DFT results

When trigonal Ga3AlN4 (space group P3m1) is calculated with PBEsol, the volume per atom is 11 Å^3/atom. We ran PBEsol on tetragonal NaAgB2Se4 (space group I422) (8 GPa) and found that its volume per atom is 16 Å^3/atom. When Li7Pr2C (space group P2/m) is calculated with r²SCAN+rVV10, the volume per atom is 23 Å^3/atom. When orthorhombic CsYZnSe3 (space group Cmcm) is calculated with r²SCAN+rVV10, the volume per atom is 30 Å^3/atom. When it is measured, the volume is 29.82 Å³/atom (153 K, diffraction).